compound & symmetry & system & method & remark & result & experiment \\
\hline
orthorhombic Al5P3Se3 & #25 & - & r2SCAN & - & elastic constant (C44) 40.5 GPa; elastic constant (C55) 48.9 GPa; elastic constant (C66) 17.4 GPa & - \\
wurtzite beryllium selenide & - & Li_i defect, at the defect's most favorable μ limit & r2SCAN with HSE06 band edges & - & formation energy with Fermi level at valence band top (charge +1) -0.54 eV; formation energy with Fermi level at valence band top (charge 0) 3.49 eV & - \\
rhombohedral mercury tin fluoride HgSnF6 & #148 & - & BLYP & - & mean electronic relative permittivity 2.539; long-wavelength refractive index (mean over directions) 1.594; birefringence (extraordinary less ordinary index) 0.039 & - \\
trigonal As2PSc3 & #164 & - & r2SCAN & - & absorption of a small sphere in water (400 to 700 nm) 12 μm²/μm³; absorption of a small sphere in water (700 to 1350 nm) 3.9 μm²/μm³ & - \\
Au3BiS4 & I-42m & - & HISS & - & volume 24.0 Å³ per atom & - \\
Ba3GeS4O & R3m & - & MACE-MPA-0 (machine-learned potential) & - & bulk modulus 43 GPa & - \\
scheelite-type thorium germanate & - & p-type carriers & HSE06+SOC & - & Seebeck coefficient at 300 K (doping 1e+18 per cm³) 737 μV/K; Seebeck coefficient at 300 K (doping 1e+19 per cm³) 539 μV/K; Seebeck coefficient at 300 K (doping 1e+20 per cm³) 344 μV/K; Seebeck coefficient at 300 K (doping 1e+21 per cm³) 164 μV/K & - \\
orthorhombic barium hafnium nitride BaHf4N6 & #63 & - & r2SCAN & - & electron mass (along a) 0.34 m_e; electron mass (along c) 1.7 m_e; electron mass (along b) 1.9 m_e & - \\
monoclinic Fe2Pd6Ag intermetallic & #12 & (100) surface plane, 8.1 Å thick layer & r2SCAN & - & net moment 0.90 μB per atom & - \\
HgO & I4/m & - & PBEsol & - & lowest optical phonon at the zone centre (negative if imaginary) 44.83 cm⁻¹; mean lattice thermal conductivity at 300 K 2.246 W/(m K); lattice thermal conductivity across the c axis at 300 K 2.789 W/(m K); lattice thermal conductivity along the c axis at 300 K 1.161 W/(m K); mean lattice thermal conductivity at 300 K with a single isotope of each element 2.250 W/(m K) & - \\
hexagonal C2PTa4Zn & #187 & - & r2SCAN & - & elastic constant (C11) 383 GPa; elastic constant (C12) 108 GPa; elastic constant (C13) 138 GPa; elastic constant (C33) 331 GPa; elastic constant (C44) 156 GPa & - \\
cubic TiMnCoGa intermetallic & #216 & - & PBEsol & - & net moment 0.23 μB per atom & - \\
UPt3 & P63/mmc & - & r2SCAN & - & permittivity at 633 nm (ε1) 12; permittivity at 633 nm (ε2) 19 & - \\
c-boron nitride & - & Be_B–v_N pair & HSE06 & Be_B–v_N(-2) has rearranged away from the named sites & net spin moment (charge -2) 0 μB & - \\
trigonal bismuth titanium niobium oxide BiTiNbO6 & #163 & - & r2SCAN shifted to the HSE06 gap+SOC & - & computed onset above band gap 0.37 eV; onset of direct absorption at 10 per μm 3.76 eV; direct absorption at 589 nm 0.00 per μm; efficiency of an ideal solar cell 0.5 μm thick by direct absorption 6.0 % & - \\
Hg3Zn3S4Te2 & Cm & - & r2SCAN+D3(BJ) & - & mean electron mass 0.08 electron masses & - \\
tetragonal YPd12Bi3 intermetallic & #123 & - & r2SCAN & - & states at the Fermi level 0.51 per eV per atom & - \\
hexagonal diamond silicon & #194 & - & r2SCAN & - & density 2.31 g/cm³; energy above competing phases 13 meV/atom; cohesive energy 4.65 eV/atom & Si (Fd-3m): cohesive energy 439 kJ/mol (enthalpy of atomization); Si (diamond, Fd-3m): density 2.329 g/cm³ (300 K) \\
monoclinic gold zinc germanide Au6ZnGe2 & #12 & - & r2SCAN & - & computed band gap with spin-orbit coupling 0.00 eV & - \\
rock-salt ZrC & Fm-3m & - & r2SCAN+D4 & - & lattice constant a 4.704 Å & a = 4.7 Å \\
cubic Ba2O6SeSr & #225 & evaluated at temperature T = 600 K & r2SCAN & - & frequency below which heat is carried (50%) 79 cm-1; frequency below which heat is carried (90%) 310 cm-1 & - \\
Sr2NiMoO6 & I4/m & (101) surface, ending in half a plane of Ni over O & r2SCAN+U & - & filled surface states above valence top 0.13 eV; empty surface states below conduction bottom 0.42 eV; tensile surface stress averaged over directions -1.5 N/m & - \\
rhombohedral calcium magnesium sulfide CaMgS2 & #166 & conduction electrons & HSE06+SOC & - & Seebeck coefficient at 900 K (doping 1e+18 per cm³) -644 μV/K; Seebeck coefficient at 900 K (doping 1e+19 per cm³) -446 μV/K; Seebeck coefficient at 900 K (doping 1e+20 per cm³) -253 μV/K; Seebeck coefficient at 900 K (doping 1e+21 per cm³) -94 μV/K & - \\
cubic scandium aluminum oxide Sc3Al5O12 & #230 & - & r2SCAN & - & electron density of states mass 1.8 m_e; effective density of conduction states at 300 K 5.9e+19 per cm³; distance to the next conduction band 0.13 eV; hole mass 4.1 m_e; hole density of states mass 8.5 m_e; effective density of valence states at 300 K 6.2e+20 per cm³ & - \\